Simulation summary

formula & space group & system & method & remark & result & measured \\
\hline
defect chalcopyrite CdGa$_2$S$_4$ & - & at a pressure of 6 GPa & GGA-PBEsol & without LO-TO splitting & top optical phonon 402 cm⁻¹ & CdGa2S4 (I-4) at ambient pressure: highest zone-centre phonon 367 cm⁻¹ (infrared reflectivity) \\
Cs$_2$(NO$_3$)F & Cm & - & HSE06 & - & calculated least direct gap 5.50 eV & - \\
Ag2SnSe3 & Cc & - & r²SCAN+rVV10 & - & density 6.12 g/cm³; energy above competing phases 18 meV/atom; cohesive energy 3.25 eV/atom & Ag2SnSe3 (cubic): density 7.02 g/cm³ (synthesized at 6.5 GPa and 1000 C) \\
rhombohedral Al$_4$C$_3$ & - & +0.8% strain applied along the [0001] axis & GGA-PBEsol & - & transverse speed of sound in a polycrystal 6.181 km/s; elastic Debye temperature 900.5 K & - \\
RbKPtC$_2$ & P$\bar{3}$m1 & - & r²SCAN+rVV10 & - & bulk modulus 44 GPa & - \\
gamma-TiCu & P4/nmm & under biaxial strain of +2% in the (001) plane & EAM (force field) & - & energy relative to the unstrained cell 2.658 meV/atom; mean in-plane stress, positive in tension 1.387 GPa & - \\
ordered HgSe$_{0.5}$S$_{0.5}$ & P$\bar{4}$m2 & - & GGA-PBEsol & - & volume 27.2 Å³ per atom & - \\
Li$_2$PdH$_3$ & Immm & - & PBEsol with the coupling to phonons & - & Sommerfeld coefficient γ 3.00 mJ/(mol K²) & - \\
PtRhCu6 & P-6m2 & - & r²SCAN & - & volume 12.3 Å³ per atom & - \\
ordered AgGa$_{0.5}$Al$_{0.5}$O$_2$(11$\bar{2}$0) & P$\bar{3}$m1 & 7.4-Å-thick slab & GGA-PBE & - & mean distance to the nearest neighbour 1.938 Å; distance between the film's outermost nuclei 6.257 Å; shortest distance between two atoms 1.782 Å & - \\
LaAgO2 & P63/mmc & at 5 GPa & GGA-PBE & - & static permittivity 11.2 & - \\
CsAlMo$_2$O$_8$ & P$\bar{3}$m1 & - & HSE06 & - & electronic permittivity 2.65; lowest optical vibration at Γ 23 cm⁻¹; highest vibration at Γ, with the longitudinal shift 1041 cm⁻¹ & - \\